compound, symmetry, measured, theory, result
Au2Ba8Sb, Cm, -, r²SCAN, n(Ba 5p) per atom summed over filled states 6.0; EF-referenced center of mass of the occupied Ba 5p partial DOS -14.64 eV; n(Au 5d) per atom summed over filled states 9.8; EF-referenced center of mass of the occupied Au 5d partial DOS -4.52 eV; n(Sb 5s) per atom summed over filled states 1.9; EF-referenced center of mass of the occupied Sb 5s partial DOS -8.85 eV
PbGa2S4, Fddd, bulk modulus = 47.3 GPa (high-pressure synchrotron powder XRD), r2SCAN+rVV10, bulk modulus B0 49 GPa